Simulation summary

crystal; space group; system; theory; remark; result; measured
rhombohedral MnY3Te6; R3; -; PBE; -; enthalpy of formation -1.01 eV/atom; -
orthorhombic NiK2O3; Cmcm; -; r²SCAN+U; -; enthalpy of formation -1.16 eV/atom; -
wurtzite SiC; -; hexagonal wurtzite as starting point; HSE06; -; theoretical E_g (direct) 5.079 eV; SiC (3C, F-43m): smallest direct gap 6.0 eV (298 K)
ZB InP; -; +3% [001] uniaxial strain, lateral dimensions fixed; PBEsol; -; "mean nearest-neighbour (NN) spacing 2.569 Å; smallest first-neighbour distance of indium 2.569 Å; maximum distance from In to its first-shell neighbors 2.569 Å"; -
gamma-AlTi; -; -; MEAM (force field); -; frequency of the lowest Γ-point optical mode (negative values denote imaginary frequencies) 233.6 cm⁻¹; -
rhombohedral Tc2MnCaO6; R3; -; HSE06; -; theoretical direct band gap 2.70 eV; -
Zn-doped AlSb (10^18.7 cm⁻³) grown at 520 °C with an anion share of 0.5; -; -; r²SCAN; in holes, at the solubility limit; log₁₀(doping limit/cm⁻³) 19.98; -
CsRbBr5Cl; Pmn21; -; r²SCAN+rVV10; -; "pressure derivative of the average refractive index (dn/dP) 63.63 10⁻³ per GPa; stress-optical constant C_max 133.68 per TPa; largest longitudinal-mode acousto-optic figure of merit 196.2 10⁻¹⁵ s³/kg; maximum Brillouin figure of merit n⁷p²/(ρv) 2126.8 10⁻⁹ m² s/kg"; -
trigonal Sc3I5Br; P3m1; -; r²SCAN+rVV10; -; "volumetric mass density 4.87 g cm⁻³; atomization energy per atom 3.73 eV/atom; N(E_F) 0.64 per eV per atom"; -
wurtzite GaAs; -; -; PBEsol; -; cell volume per atom 22.6 Å3/atom; GaAs (F-43m): volume 22.59 Å³/atom (diffraction)
orthorhombic NbZrC; Pnma; -; PBEsol; -; "volumetric mass density 7.15 g cm⁻³; N(E_F) 0.55 per eV per atom"; -
Zn2VMoO6; R3; -; r2SCAN; -; cell volume per atom 10.4 Å3/atom; -
orthorhombic SiS2; -; biaxial ε_∥ = -1.2%, (100) plane; MACE-MPA-0+D3(BJ) (machine-learned potential); -; "strain energy per atom 1.602 meV/atom; mean in-plane normal stress in the tension-positive convention -0.884 GPa"; -
tetragonal SnZrSr2O6; I4/m; -; PBE; -; electron band mass 0.50 m_e; -
rhombohedral AlScN2; R-3m; -; BLYP; -; theoretical E_g (direct) 2.672 eV; -
orthorhombic AlGaPSb; Pmm2; -; PET-OMat-S (machine-learned potential); -; frequency of the lowest Γ-point optical mode (negative values denote imaginary frequencies) 75.94 cm⁻¹; -
cubic MgNd; Pm-3m; -; anisotropic Eliashberg theory in PBEsol; -; superconducting critical temperature T_c (anisotropic Migdal–Eliashberg) 0.5 K; -
cubic Cd2MgSc; Fm-3m; -; PBEsol; -; electron-phonon resistivity at 300 K 10.1 μΩ·cm; -
CaGa2S4; Cccm; temperature: 300; Boltzmann equation in PET-MAD, on a structure that the potential relaxed and DFT didn't; -; "average phonon thermal conductivity at 300 K from Boltzmann transport with an ML potential 2.54 W m⁻¹ K⁻¹; phonon thermal conductivity in the direction of highest conductivity at 300 K from Boltzmann transport calculations with an ML potential 4.10 W m⁻¹ K⁻¹; smallest principal value of the MLIP-based BTE lattice thermal conductivity tensor at 300 K 1.71 W m⁻¹ K⁻¹; max-to-min anisotropy ratio of the phonon thermal conductivity at 300 K from BTE calculations with a machine-learned force field 2.40; average lattice thermal conductivity without isotope scattering at 300 K from the Boltzmann transport equation with a machine-learned interatomic potential 2.56 W m⁻¹ K⁻¹; average phonon linewidth-to-frequency ratio at 300 K from the Boltzmann transport equation with a machine-learned interatomic potential 2.7 %"; -
orthorhombic GaO; Imm2; -; r2SCAN; -; cell volume per atom 15.3 Å3/atom; -
Ni2Ga3; P-3m1; -; PBEsol; -; "elastic modulus C33 295.8 GPa; elastic modulus C44 68.42 GPa; Voigt-Reuss-Hill Poisson ratio ν_VRH 0.282; aggregate compressional wave velocity V_P 5.479 km s⁻¹; transverse elastic wave velocity in the polycrystal 3.021 km s⁻¹; θ_D^el 420.9 K"; -
Li15Mg6Cu15Sb4; P-3m1; wavelength: 555, thickness: 10; PBEsol, from the optical spectrum; -; intraband plasma frequency 3.16 eV; -
antifluorite Li2Se; -; -; r2SCAN; -; cell volume per atom 17.9 Å3/atom; volume 18.05 Å³/atom (diffraction)
monoclinic Nb6C5; C2/m; -; PBE; -; "volumetric mass density 7.61 g cm⁻³; signed distance to the hull of all other phases (positive above) -76 meV/atom; atomization energy per atom 8.01 eV/atom; N(E_F) 0.38 per eV per atom"; -
antiperovskite AlLa3C; -; -; r2SCAN; -; "volumetric mass density 5.32 g cm⁻³; signed distance to the hull of all other phases (positive above) 37 meV/atom; atomization energy per atom 4.88 eV/atom; N(E_F) 0.62 per eV per atom"; -
hexagonal KAs4O6N3; P6/mmm; -; r²SCAN+rVV10; -; enthalpy of formation -1.02 eV/atom; -
monoclinic AgPdCsAs2; P21/m; -; r2SCAN; -; enthalpy of formation -0.27 eV/atom; -
cubic LuN2; Fm-3m; -; PET-OMat-S (machine-learned potential); without LO-TO splitting; highest Γ-point phonon frequency 396 cm⁻¹; -
trigonal TaNi2La3O9; P-3m1; -; r²SCAN+U; -; magnetic moment per atom 0.00 μB per atom; -
triclinic SnSiF6; P1; -; PBEsol; -; "maximum longitudinal piezoelectric constant e_33 1.55 C/m²; hydrostatic charge constant (d_h) 74.2 pC/N; maximum thickness-extensional electromechanical coupling k_t² 46.1 %; maximum thickness-shear electromechanical coupling coefficient k² 37.3 %; max. clamped-film piezoelectric constant e31,f 1.22 C/m²; maximum energy harvesting figure of merit e31,f²/ε 6.7 GPa"; -
cubic Ir2MgSc; Fm-3m; -; r2SCAN; -; enthalpy of formation -0.77 eV/atom; -
tetragonal CeRa2O4; I4/mmm; -; r2SCAN; -; bulk elastic modulus 92 GPa; -